r²SCAN+rVV10 gives the (001) surface plane of GeSiTe3 (P-1) a surface energy per unit area of 0.11 J m-2. r2SCAN predicts that SrAg2GaAl (P4/nmm) has a (ρλ)_max (worst transport axis) of 23.0 ×10⁻¹⁶ Ω m². r2SCAN predicts that Sn7Ir3 (Im-3m) has a theoretical bandgap energy of 0.00 eV. r2SCAN gives A15 Ta a volume of 18.5 Å³/atom. In the lab, Ta (P-421m) shows a volume of 18.34 Å³/atom (diffraction). r²SCAN+U+rVV10 shifted to the HSE06 gap gives CoC2O4·4H2O (P-1) a refractive index at 589 nm in a direction 38° from the a axis of 1.48, a refractive index at 589 nm in a direction 59° from the a axis of 1.56 and a 589 nm refractive index for polarization 29° off the c-axis of 1.74. r2SCAN predicts that Sb in place of Ge or Si at the interface of Ge on Si0.25Ge0.75(001) (1.59×10¹⁴ per cm²) (remark: the alloy is an ordered stand-in) has an E_seg (relative to bulk Si0.25Ge0.75) of 0.01 eV, an energy of segregation from the germanium interior to the interface of -0.03 eV and an E(solute in Ge) − E(solute in Si0.25Ge0.75) of 0.05 eV. r2SCAN gives Ta2CdBa3O9 (P-3m1) a volume of 14.6 Å³/atom. r2SCAN gives the (320) surface plane of ZnGeP2 (Pna21) (remark: may be polar) a surface energy per unit area of 0.85 J m-2. r²SCAN with spin–orbit coupling predicts that positive charge carriers (holes) in SnSr4S5 (I4) has a thermopower at room temperature for a doping level of 1e+18 cm⁻³ of 638 μV K⁻¹, a thermopower at room temperature for a doping level of 1e+19 cm⁻³ of 439 μV K⁻¹, a thermopower at room temperature for a doping level of 1e+20 cm⁻³ of 239 μV K⁻¹ and a thermopower at room temperature for a doping level of 1e+21 cm⁻³ of 36 μV K⁻¹. r2SCAN gives AlIn4Sb3P2 (Cm) (-0.5% isotropic strain within the (001) plane) a lowest q = 0 optical phonon frequency ν_opt (minus sign if imaginary) of 39.89 1/cm. r²SCAN+rVV10 gives MnMo3Se8 (R-3m) a heat of formation of -0.48 eV per atom. r²SCAN+rVV10 gives TaOF3 (Cmcm) (temp. 300 K) a lattice thermal conductivity along the a axis within a single 100 nm grain of 1.1 W/m·K, a b-axis κph within one 100 nm crystallite of 6.0 W/m·K and a lattice contribution to the thermal conductivity along c within one grain of size 100 nm of 8.1 W/m·K. MACE-MPA-0 (machine-learned potential) predicts that Ba3OS2 (P-3m1) (+2.4% uniaxial strain along [1-100], other dimensions held) has a lowest q = 0 optical phonon frequency ν_opt (minus sign if imaginary) of -56.56 1/cm. PBEsol+DMFT gives NiCoPdV (Pmmm) a largest long-lived d-shell local moment in the paramagnetic state of 0.347 Bohr magnetons, a maximum equal-time d-shell moment of 1.942 Bohr magnetons and a mass enhancement m*/m of 1.470. HSE06 gives a configurationally random alloy of WSe1.5Te0.5 (P63/mmc) a theoretical energy gap including spin-orbit interaction of 1.38 eV, a theoretical smallest direct gap of 1.76 eV and a theoretical bandgap bowing coefficient b of -0.01 eV. r2SCAN gives double perovskite TaAlCa2O6 a pressure coefficient of the band gap dE_g/dP of 14.4 meV/GPa, a theoretical slope of Eg versus the natural logarithm of volume of -2.76 eV, a theoretical dE_g^dir/d ln V of -2.97 eV and an inverse volume compressibility of 192 GPa. r²SCAN+rVV10 predicts that InSrI2Br (Cmcm) has an energy above the convex hull of 56 meV per atom, an atomisation energy per atom of 3.28 eV per atom, a volumetric mass density of 4.53 g cm⁻³ and a SOC-corrected formation energy of -1.466 eV per atom. r²SCAN+rVV10 gives a neutral vacancy on the Ni sublattice (V_{Ni}) (site 3 of 4) in SnNi9Hf2 (P4/mmm) (supercell of 48 atoms) an electronic DOS in a window of about ±0.4 eV centered on the Fermi energy of 0.351 states/eV per atom. r²SCAN+rVV10 predicts that amorphous Si56C44 (density 2.342 g/cm³) (remark: a learned potential made the glass) has a Young's modulus of elasticity of 165.761 GPa, an average bond distance of 1.981 Å, an energy of formation ΔEf of 0.328 eV per atom and a P of -8.343 GPa. r2SCAN gives amorphous (In2O3)0.852(SiO2)0.148 (remark: a learned potential made the glass) a static k value of 14.5. r2SCAN predicts that NiRhCu6 (Amm2) has a main component Vzz of the EFG tensor at Ni of -2.50 ×10²¹ V/m², an EFG asymmetry parameter η at the Ni site of 0.04, a magnitude of CQ(Ni) of 9.80 MHz, a highest-frequency Ni NQR line of 4.90 MHz, a main component Vzz of the EFG tensor at Rh of 3.39 ×10²¹ V/m² and an EFG asymmetry parameter η at the Rh site of 0.83. r²SCAN+rVV10 gives HfMnBa2Se5 (Cmc21) a ΔE to next VB (same spin) of 0.00 eV. r2SCAN predicts that InCu2TlCl6 (R-3) (at 2 gigapascals) has a volume of 24.9 Å³/atom. PET-OMat-S (machine-learned potential) gives SnInAu4Sb2 (Fmmm) a volume of 23.9 Å³/atom. r2SCAN predicts that CuPt5W4 (P4/mmm) has a density of states at the Fermi level of 0.57 per eV per atom. r²SCAN with spin–orbit coupling gives ZnGa4As4S (R3m) (remark: The undoped crystal's own electrons and holes change the coefficient by 10 μV/K or more up to 10¹⁸ per cm³ at 900 K, and the second set's often at heavier doping and lower temperature too. Those values hang on the gap, and on giving electrons and holes the same relaxation time. r2SCAN usually makes a gap too narrow. HSE06 gives these bands a gap of 1.32 eV) an intrinsic Seebeck coefficient at 600 K with DOS scattering of -782 μV K⁻¹ and an intrinsic Seebeck coefficient at 900 K with DOS scattering of -521 μV K⁻¹. r²SCAN+U predicts that PuCaCs2Cl6 (Fm-3m) has a 5p orbital population per Cs atom (occupied states) of 6.0, a cesium 5p band centre (filled states only, valence band top at zero) of -10.97 eV, a 6d orbital population per Pu atom (occupied states) of 1.0, a plutonium 6d band centre (filled states only, valence band top at zero) of -6.17 eV, a 5f orbital population per Pu atom (occupied states) of 6.0 and a plutonium 5f band centre (filled states only, valence band top at zero) of -0.35 eV. r2SCAN predicts that Ga2Au3Pd4 (C2/m) has an average Pd Bader charge of -0.17 e, an average Au Bader charge of -0.25 e and an average Ga Bader charge of 0.72 e. r²SCAN+rVV10 predicts that I4/mmm In(101) on Pca21 CoAsS(010) (remark: this method failed a lab check: work of separation) has an interfacial work of separation of 0.915 J m-2. r2SCAN predicts that Ca6Pt5Ag (Cmmm) has a σ_abs/V for a small spherical nanoparticle in water at λ = 400–700 nm of 30 μm²/μm³ and a σ_abs/V for a small spherical nanoparticle in water at λ = 700–1350 nm of 3.2 μm²/μm³. DD-r²SCANH gives Ta2O5 (C2/m) (uniaxial [001] strain of +1.6%) a theoretical smallest direct gap of 6.167 eV. Measurements on unstrained Ta2O5 (Amm2) find a band gap of 4.0 eV (powder, diffuse reflectance). r2SCAN gives Pt2FeZr5 (Pbam) a (ρλ)_max (worst transport axis) of 22.0 ×10⁻¹⁶ Ω m².